According to DFT (r2SCAN), a neutral missing In atom in In₂Au₂Sr in Pnma, No. 62 (4c position, (x, y, z) = (0.1, 0.25, 0.45), indium-rich environment) (remark: ends as Au on In's site beside a vacancy of Au) has an energy of formation of 1.1 eV. At the r2SCAN+rVV10 level, C24H28Co2 in P-1 shows an average volume per atom of 9 A^3/atom. According to SevenNet-l3i5 (machine-learned potential), GeTiO₄ in C222₁, No. 20 has a formation enthalpy of -2.3 eV/atom. According to r2SCAN+U, Ni₁₁Zn₂O₁₃ in Immm, No. 71 has a K0 of 209 GPa. According to DFT (r2SCAN), an isolated O solute atom in Nb₄TaC₄ in I4/m, No. 87 has an enthalpy of solution of O substituting for C of -3.03 eV, an enthalpy of solution of O substituting for C at the solubility limit of 1.05 eV and an O_C defect relaxation volume ΔV_rel of -1.0 Å3. According to r2SCAN with HSE06 band edges, F on S's site in Cu2HgSiSe2S2 in Fmm2 has an ε(-1/+1) − Ev of 1.09 eV and an Ec − ε(-1/+1) of 0.22 eV. At the hybrid DFT (HSE06) level, AgRh₂La₂ in P2/m, No. 10 (-2.4% equibiaxial strain in (001)) shows a near-Fermi-level density of states (DOS, window half-width ≈ 0.2 eV) of 0.461 states/eV per atom. At the DFT (r2SCAN) level, PdBaSi₃ in I4mm, No. 107 shows a Ba-5d N(EF) per eV per Ba atom of 0.23, a Pd-4d N(EF) per eV per Pd atom of 0.20 and a Si-3p N(EF) per eV per Si atom of 0.34. At the DFT (r2SCAN) level, ZnMo₃Ti₄ in Pmmm, No. 47 shows an absorption cross section per particle volume (C_abs/V) for a small sphere immersed in water, 400 to 700 nm of 12 μm²/μm³ and an absorption cross section per particle volume (C_abs/V) for a small sphere immersed in water, 700 to 1350 nm of 4.4 μm²/μm³. According to hybrid DFT (HSE06), the (001) surface of LaSbO4 in P21/c (ending in O over LaO, from the bulk band edges) has a surface ionization potential (IP) of 6.8 eV. At the r2SCAN+U level, SrBi2FeO6 in R3 shows an average volume per atom of 15 A^3/atom. According to r2SCAN shifted to the HSE06 gap, MnCaSrS₃ in Pnma, No. 62 has a n (E ∥ a, λ = 589 nm) of 2.35, a n (E ∥ b, λ = 589 nm) of 2.37 and a RI at 589 nm (along c) of 2.33. According to DFT (r2SCAN), PdLaSi₃ in I4mm, No. 107 has a Re(ε) at 633 nm of 3.4 and an ε2 at 633 nm of 24. At the DFT (r2SCAN) level, SnPt₂MgBa in I4̄m2, No. 119 shows a formation enthalpy of -0.8 eV/atom. According to hybrid DFT (HSE06), EuGe2-type barium silicide (-0.75% equibiaxial strain in (101̄0)) (remark: without LO-TO splitting) has an ω_max(Γ) of 418 1/cm. Experiment gives BaSi2 (orthorhombic, Pnma) a highest zone-centre phonon of 486 cm⁻¹ (film, Raman microscopy). According to DFT (r2SCAN), SrSbO₃ in P2₁/c, No. 14 has a K0 of 139 GPa.